DFT results

Crystal & Symmetry & Case & Functional & Remark & Result & experiment \\
\hline
chrisstanleyite (Pd3Ag2Se4) & - & temperature: 300 & Boltzmann equation in r2SCAN & without scattering by electrons & r2SCAN BTE lattice thermal conductivity at 300 K, averaged over x, y and z 1.21 W m⁻¹ K⁻¹; lattice thermal conductivity along the least conductive direction at 300 K (BTE, r2SCAN) 1.09 W m⁻¹ K⁻¹; highest-to-lowest directional ratio of lattice thermal conductivity κl at 300 K obtained by solving the BTE with r2SCAN force constants 1.31 & - \\
BeZnSe2 & #115 & temperature: 300, grain: 20 & Boltzmann equation in r2SCAN+rVV10 & - & r2SCAN BTE lattice thermal conductivity at 300 K, averaged over x, y and z 23.41 W m⁻¹ K⁻¹; lattice thermal conductivity along the least conductive direction at 300 K (BTE, r2SCAN) 19.05 W m⁻¹ K⁻¹; highest-to-lowest directional ratio of lattice thermal conductivity κl at 300 K obtained by solving the BTE with r2SCAN force constants 1.34; mean fractional phonon linewidth at T = 300 K from r²SCAN Boltzmann transport calculations 0.50 %; off-diagonal share of the lattice thermal conductivity at 300 K from r2SCAN Boltzmann transport 0.00 %; direction-averaged lattice thermal conductivity κL for 20 nm grains at 300 K from dispersion-corrected r2SCAN 5.2 W m⁻¹ K⁻¹ & - \\
chalcopyrite SnMgSb2 & - & temperature: 300 & Boltzmann equation in r2SCAN+rVV10 & - & r2SCAN BTE lattice thermal conductivity at 300 K, averaged over x, y and z 7.91 W m⁻¹ K⁻¹; lattice thermal conductivity along the least conductive direction at 300 K (BTE, r2SCAN) 7.88 W m⁻¹ K⁻¹; highest-to-lowest directional ratio of lattice thermal conductivity κl at 300 K obtained by solving the BTE with r2SCAN force constants 1.01; mean fractional phonon linewidth at T = 300 K from r²SCAN Boltzmann transport calculations 0.90 %; off-diagonal share of the lattice thermal conductivity at 300 K from r2SCAN Boltzmann transport 1.00 % & - \\
Tl2SiTe3 & #62 & temperature: 300 & Boltzmann equation in r2SCAN+rVV10 & - & r2SCAN BTE lattice thermal conductivity at 300 K, averaged over x, y and z 0.45 W m⁻¹ K⁻¹; lattice thermal conductivity along the least conductive direction at 300 K (BTE, r2SCAN) 0.20 W m⁻¹ K⁻¹; highest-to-lowest directional ratio of lattice thermal conductivity κl at 300 K obtained by solving the BTE with r2SCAN force constants 4.35; mean fractional phonon linewidth at T = 300 K from r²SCAN Boltzmann transport calculations 6.30 %; off-diagonal share of the lattice thermal conductivity at 300 K from r2SCAN Boltzmann transport 21.00 % & - \\
ZnAl2GeN4 & Pmn21 & temperature: 300 & Boltzmann equation in r2SCAN & - & r2SCAN BTE lattice thermal conductivity at 300 K, averaged over x, y and z 72.20 W m⁻¹ K⁻¹; r2SCAN phonon thermal conductivity κph in the direction of poorest heat conduction at 300 K 64.0 W m⁻¹ K⁻¹; highest-to-lowest directional ratio of lattice thermal conductivity κl at 300 K obtained by solving the BTE with r2SCAN force constants 1.20; mean fractional phonon linewidth at T = 300 K from r²SCAN Boltzmann transport calculations 0.44 %; off-diagonal share of the lattice thermal conductivity at 300 K from r2SCAN Boltzmann transport 0.23 % & - \\
wurtzite GaP & #186 & temperature: 300, grain: 1 & Boltzmann equation in r2SCAN & - & r2SCAN BTE lattice thermal conductivity at 300 K, averaged over x, y and z 108.87 W m⁻¹ K⁻¹; lattice thermal conductivity along the least conductive direction at 300 K (BTE, r2SCAN) 103.81 W m⁻¹ K⁻¹; highest-to-lowest directional ratio of lattice thermal conductivity κl at 300 K obtained by solving the BTE with r2SCAN force constants 1.07; mean fractional phonon linewidth at T = 300 K from r²SCAN Boltzmann transport calculations 0.58 %; off-diagonal share of the lattice thermal conductivity at 300 K from r2SCAN Boltzmann transport 0.04 %; κl,avg at T = 300 K and grain size d = 1 nm from r²SCAN Boltzmann transport calculations 0.784 W m⁻¹ K⁻¹ & GaP (F-43m): thermal conductivity 110 W/(m K) (300 K) \\
SnHf3O8 & #1 & temperature: 300 & Boltzmann equation in r2SCAN & - & r2SCAN BTE lattice thermal conductivity at 300 K, averaged over x, y and z 6.89 W m⁻¹ K⁻¹; lattice thermal conductivity along the least conductive direction at 300 K (BTE, r2SCAN) 5.86 W m⁻¹ K⁻¹; highest-to-lowest directional ratio of lattice thermal conductivity κl at 300 K obtained by solving the BTE with r2SCAN force constants 1.31; mode-averaged phonon linewidth normalized by frequency at 300 K with the r2SCAN meta-GGA 1.7 %; off-diagonal share of the lattice thermal conductivity at 300 K from r2SCAN Boltzmann transport 4.71 % & - \\
Bi2Ba4Te & #122 & temperature: 300 & Boltzmann equation in r2SCAN+rVV10 & - & r2SCAN BTE lattice thermal conductivity at 300 K, averaged over x, y and z 1.00 W m⁻¹ K⁻¹; lattice thermal conductivity along the least conductive direction at 300 K (BTE, r2SCAN) 0.98 W m⁻¹ K⁻¹; highest-to-lowest directional ratio of lattice thermal conductivity κl at 300 K obtained by solving the BTE with r2SCAN force constants 1.06; mean fractional phonon linewidth at T = 300 K from r²SCAN Boltzmann transport calculations 1.59 %; off-diagonal share of the lattice thermal conductivity at 300 K from r2SCAN Boltzmann transport 14.23 % & - \\
ZrGeO4 & #141 & temperature: 300 & Boltzmann equation in r2SCAN & - & r2SCAN BTE lattice thermal conductivity at 300 K, averaged over x, y and z 13.95 W m⁻¹ K⁻¹; lattice thermal conductivity along the least conductive direction at 300 K (BTE, r2SCAN) 13.07 W m⁻¹ K⁻¹; highest-to-lowest directional ratio of lattice thermal conductivity κl at 300 K obtained by solving the BTE with r2SCAN force constants 1.20; mean fractional phonon linewidth at T = 300 K from r²SCAN Boltzmann transport calculations 1.37 %; off-diagonal share of the lattice thermal conductivity at 300 K from r2SCAN Boltzmann transport 3.66 % & - \\
calcite-type GaBO3 & #167 & temperature: 300 & Boltzmann equation in r2SCAN & - & r2SCAN BTE lattice thermal conductivity at 300 K, averaged over x, y and z 17.14 W m⁻¹ K⁻¹; r2SCAN phonon thermal conductivity κph in the direction of poorest heat conduction at 300 K 16.9 W m⁻¹ K⁻¹; highest-to-lowest directional ratio of lattice thermal conductivity κl at 300 K obtained by solving the BTE with r2SCAN force constants 1.03; mean fractional phonon linewidth at T = 300 K from r²SCAN Boltzmann transport calculations 1.09 %; off-diagonal share of the lattice thermal conductivity at 300 K from r2SCAN Boltzmann transport 2.10 % & - \\
InGeTe & #166 & temperature: 300, grain: 1 & Boltzmann equation in r2SCAN+rVV10 & without scattering by electrons & r2SCAN BTE lattice thermal conductivity at 300 K, averaged over x, y and z 9.52 W m⁻¹ K⁻¹; highest-to-lowest directional ratio of lattice thermal conductivity κl at 300 K obtained by solving the BTE with r2SCAN force constants 7.87; κl,avg at T = 300 K and grain size d = 1 nm from r²SCAN Boltzmann transport calculations 0.335 W m⁻¹ K⁻¹ & - \\